r²SCAN predicts that hexagonal Ca5Mg19Si12 (space group P-62m) has an E_above_hull of 39 meV/atom, a cohesive energy (E_coh) of 3.04 eV/atom, an electronic DOS g(EF) of 0.09 per eV per atom, an unrenormalised electronic heat capacity coefficient of 7.9 mJ/(mol K²) and a volumetric mass density of 2.16 g/cm3.
PET-OMat, harmonic, on a structure that the potential relaxed and DFT didn't gives hexagonal Sc4B3Bi (space group P-6m2) an ω_upper/ω_lower of the lowest phonon gap (MLIP, 1 if none) of 1.07, an EZP (ML potential) of 58.5 meV/atom and a harmonic lattice entropy at 298 K from ML force field phonons of 186.4 J/(mol K).
r²SCAN gives orthorhombic Sr2CrN3 (space group Cmcm) an E_above_hull of 104 meV/atom, a cohesive energy (E_coh) of 4.56 eV/atom, an electronic DOS g(EF) of 0.33 per eV per atom, an unrenormalised electronic heat capacity coefficient of 4.68 mJ/(mol K²) and a volumetric mass density of 4.58 g/cm3.
r²SCAN+rVV10 gives orthorhombic Sr2PtAs3 (space group Fmmm) an E_above_hull of 101 meV/atom, a cohesive energy (E_coh) of 4.18 eV/atom, an electronic DOS g(EF) of 0.32 per eV per atom, an unrenormalised electronic heat capacity coefficient of 4.56 mJ/(mol K²), a volumetric mass density of 6.72 g/cm3 and a ΔEf with SOC of -0.974 eV/atom.
PBEsol+DMFT predicts that WTi3C4 (space group P-6m2) has a Sommerfeld coefficient γ of 19.512 mJ/(mol K²).
r²SCAN predicts that orthorhombic Ca2MgPd2 (space group Immm) has a S_vib(50 K) of 22.5 J/(mol K), a S_vib(100 K) of 69.0 J/(mol K), a S_vib(200 K) of 139.5 J/(mol K), a S_vib(298 K) of 186.0 J/(mol K), a S_vib(600 K) of 271.0 J/(mol K) and a S_vib(1000 K) of 334.5 J/(mol K).
r²SCAN+rVV10 gives tetragonal Sr4Sb2N (space group I4/mmm) an E_above_hull of 60 meV/atom, a cohesive energy (E_coh) of 3.72 eV/atom, an electronic DOS g(EF) of 0.50 per eV per atom, an unrenormalised electronic heat capacity coefficient of 8.26 mJ/(mol K²), a volumetric mass density of 4.67 g/cm3 and a ΔEf with SOC of -1.127 eV/atom.
r²SCAN predicts that CrAsSe (space group P213) has a S_vib(50 K) of 6.0 J/(mol K), a S_vib(100 K) of 25.8 J/(mol K), a S_vib(200 K) of 63.3 J/(mol K), a S_vib(298 K) of 90.0 J/(mol K), a S_vib(600 K) of 140.1 J/(mol K) and a S_vib(1000 K) of 177.9 J/(mol K).
Measurements on MoSe2 (2H, P63/mmc) find a bulk modulus of 45.7 GPa (high-pressure X-ray diffraction). Measurements on MoSe2 (P63/mmc) find a density of 6.9 g/cm³ and a heat capacity of 70.6 J/(mol K) (298.15 K). r²SCAN+rVV10 gives 3R-MoSe2 an average atomic volume at 300 K of 20.81 Å³ per atom, a density at 300 K of 6.75 g/cm3, a static bulk modulus B0 of 37 GPa, a bulk modulus K at T = 0 K of 36 GPa, a bulk modulus K at T = 300 K of 34 GPa and a Cp(300 K) of 68.7 J/(mol K).
r²SCAN gives tetragonal TaNb2Mo5 (space group I4/mmm) an E_above_hull of 20 meV/atom, a cohesive energy (E_coh) of 6.25 eV/atom, an electronic DOS g(EF) of 0.52 per eV per atom, an unrenormalised electronic heat capacity coefficient of 9.84 mJ/(mol K²), a volumetric mass density of 10.72 g/cm3 and a ΔEf with SOC of -0.130 eV/atom.
PBEsol+DMFT predicts that tetragonal Y2CoNiB2N2 (space group P-4m2) has a Sommerfeld coefficient γ of 8.472 mJ/(mol K²).
r²SCAN predicts that tetragonal ScAl2Ge (space group I4/mmm) has an E_above_hull of 44 meV/atom, a cohesive energy (E_coh) of 4.21 eV/atom, an electronic DOS g(EF) of 0.26 per eV per atom, an unrenormalised electronic heat capacity coefficient of 2.48 mJ/(mol K²) and a volumetric mass density of 4.11 g/cm3.
r²SCAN predicts that tetragonal Sr2ZnGa7 (space group P-4m2) has an E_above_hull of 0.0 meV/atom, a cohesive energy (E_coh) of 2.96 eV/atom, an electronic DOS g(EF) of 0.26 per eV per atom, an unrenormalised electronic heat capacity coefficient of 6.1 mJ/(mol K²) and a volumetric mass density of 5.86 g/cm3.
r²SCAN gives hexagonal ScAgIn (space group P-6m2) an E_above_hull of 21 meV/atom, a cohesive energy (E_coh) of 3.49 eV/atom, an electronic DOS g(EF) of 0.59 per eV per atom, an unrenormalised electronic heat capacity coefficient of 4.20 mJ/(mol K²) and a volumetric mass density of 7.11 g/cm3.
r²SCAN gives hexagonal Pd3AgAu3 (space group P63/m) an E_above_hull of 37 meV/atom, a cohesive energy (E_coh) of 3.71 eV/atom, an electronic DOS g(EF) of 0.35 per eV per atom, an unrenormalised electronic heat capacity coefficient of 5.81 mJ/(mol K²), a volumetric mass density of 14.75 g/cm3 and a ΔEf with SOC of -0.086 eV/atom.
r²SCAN+rVV10 predicts that hexagonal Cs3In2Br9 (space group P63/mmc) has a heat capacity Cv at 50 K of 217 J/(mol K), a heat capacity Cv at 100 K of 297 J/(mol K), a heat capacity Cv at 200 K of 333 J/(mol K), a heat capacity Cv at 298 K of 342 J/(mol K), a heat capacity Cv at 600 K of 347 J/(mol K) and a heat capacity Cv at 1000 K of 349 J/(mol K).
r²SCAN predicts that orthorhombic YNiGaAl3 (space group Cmcm) has an E_above_hull of 42 meV/atom, a cohesive energy (E_coh) of 4.32 eV/atom, an electronic DOS g(EF) of 0.32 per eV per atom, an unrenormalised electronic heat capacity coefficient of 4.50 mJ/(mol K²) and a volumetric mass density of 4.86 g/cm3.
r²SCAN gives tetragonal Y5Co2Sn (space group I4/mcm) an E_above_hull of 41 meV/atom, a cohesive energy (E_coh) of 4.48 eV/atom, an electronic DOS g(EF) of 0.46 per eV per atom, an unrenormalised electronic heat capacity coefficient of 8.72 mJ/(mol K²), a volumetric mass density of 5.59 g/cm3 and a ΔEf with SOC of -0.314 eV/atom.
r²SCAN predicts that orthorhombic SrPbGeO4 (space group P212121) has a S_vib(50 K) of 21.7 J/(mol K), a S_vib(100 K) of 60.9 J/(mol K), a S_vib(200 K) of 130.2 J/(mol K), a S_vib(298 K) of 182.0 J/(mol K), a S_vib(600 K) of 289.8 J/(mol K) and a S_vib(1000 K) of 375.2 J/(mol K).
r²SCAN gives orthorhombic Rb2SnO2 (space group P212121) a heat capacity Cv at 50 K of 50.0 J/(mol K), a heat capacity Cv at 100 K of 78.0 J/(mol K), a heat capacity Cv at 200 K of 102.0 J/(mol K), a heat capacity Cv at 298 K of 112.0 J/(mol K), a heat capacity Cv at 600 K of 121.0 J/(mol K) and a heat capacity Cv at 1000 K of 123.5 J/(mol K).
r²SCAN predicts that tetragonal CoRh2InB (space group P4/mmm) has an E_above_hull of 68 meV/atom, a cohesive energy (E_coh) of 5.15 eV/atom, an electronic DOS g(EF) of 0.38 per eV per atom, an unrenormalised electronic heat capacity coefficient of 4.50 mJ/(mol K²) and a volumetric mass density of 9.76 g/cm3.
r²SCAN predicts that cubic CaCu3Ga2Sb2O12 (space group Pn-3) has a heat capacity Cv at 50 K of 40 J/(mol K), a heat capacity Cv at 100 K of 146 J/(mol K), a heat capacity Cv at 200 K of 298 J/(mol K), a heat capacity Cv at 298 K of 378 J/(mol K), a heat capacity Cv at 600 K of 462 J/(mol K) and a heat capacity Cv at 1000 K of 484 J/(mol K).
r²SCAN predicts that orthorhombic MgZn2Ga3 (space group Cmmm) has an E_above_hull of 90 meV/atom, a cohesive energy (E_coh) of 2.19 eV/atom, an electronic DOS g(EF) of 0.30 per eV per atom, an unrenormalised electronic heat capacity coefficient of 4.32 mJ/(mol K²) and a volumetric mass density of 6.09 g/cm3.
In the lab, MnGa4 (Im-3m) shows a Sommerfeld coefficient of 9.15 mJ/(mol K²) (at low temperatures, by relaxation calorimetry, on several crystals glued together). PBEsol+DMFT gives cubic MnGa4 (space group Im-3m) (biaxially strained by +2% in the (111) plane) a Sommerfeld coefficient γ of 20.235 mJ/(mol K²).
r²SCAN gives orthorhombic La2Ir5Ge4 (space group Fmmm) an E_above_hull of 71 meV/atom, a cohesive energy (E_coh) of 6.09 eV/atom, an electronic DOS g(EF) of 0.43 per eV per atom, an unrenormalised electronic heat capacity coefficient of 11.2 mJ/(mol K²), a volumetric mass density of 12.23 g/cm3 and a ΔEf with SOC of -0.704 eV/atom.
Experimentally, Be (P63/mmc) has a cohesive energy of 78 kcal/mol (298 K), a Sommerfeld coefficient of 0.17 mJ/(mol K²) (from the heat capacity) and a density of 1.82 g/cm³ (hexagonal, 293 K). r²SCAN predicts that hexagonal Be (space group P63/mmc) has an E_above_hull of 0.0 meV/atom, a cohesive energy (E_coh) of 3.80 eV/atom, an electronic DOS g(EF) of 0.06 per eV per atom, an unrenormalised electronic heat capacity coefficient of 0.13 mJ/(mol K²) and a volumetric mass density of 1.89 g/cm3.
r²SCAN predicts that Sr2Ca3Ag4 (space group P21/c) has an E_above_hull of 0.0 meV/atom, a cohesive energy (E_coh) of 2.65 eV/atom, an electronic DOS g(EF) of 0.56 per eV per atom, an unrenormalised electronic heat capacity coefficient of 11.97 mJ/(mol K²) and a volumetric mass density of 4.47 g/cm3.
r²SCAN gives Nb2Co3Ga2 (space group R3m) an E_above_hull of 66 meV/atom, a cohesive energy (E_coh) of 4.97 eV/atom, an electronic DOS g(EF) of 0.23 per eV per atom, an unrenormalised electronic heat capacity coefficient of 3.85 mJ/(mol K²) and a volumetric mass density of 8.53 g/cm3.
r²SCAN gives monoclinic MgSc3Hf2N6 (space group C2/m) an E_above_hull of 18 meV/atom, a cohesive energy (E_coh) of 6.60 eV/atom, an electronic DOS g(EF) of 0.13 per eV per atom, an unrenormalised electronic heat capacity coefficient of 3.6 mJ/(mol K²), a volumetric mass density of 7.34 g/cm3 and a ΔEf with SOC of -1.996 eV/atom.
r²SCAN, harmonic, at constant volume predicts that hexagonal TmCo3Be2 (space group P6/mmm) has a molar heat capacity at constant volume at 298 K (harmonic, r²SCAN) of 126.6 J/(mol K).
r²SCAN+rVV10 gives trigonal Ac2GeCl2 (space group P-3m1) a heat capacity Cv at 50 K of 55.0 J/(mol K), a heat capacity Cv at 100 K of 95.5 J/(mol K), a heat capacity Cv at 200 K of 116.0 J/(mol K), a heat capacity Cv at 298 K of 120.5 J/(mol K), a heat capacity Cv at 600 K of 123.5 J/(mol K) and a heat capacity Cv at 1000 K of 124.5 J/(mol K).
r²SCAN gives orthorhombic BaFeN2 (space group Cmce) a heat capacity Cv at 50 K of 20.8 J/(mol K), a heat capacity Cv at 100 K of 42.4 J/(mol K), a heat capacity Cv at 200 K of 67.2 J/(mol K), a heat capacity Cv at 298 K of 80.0 J/(mol K), a heat capacity Cv at 600 K of 93.6 J/(mol K) and a heat capacity Cv at 1000 K of 97.2 J/(mol K).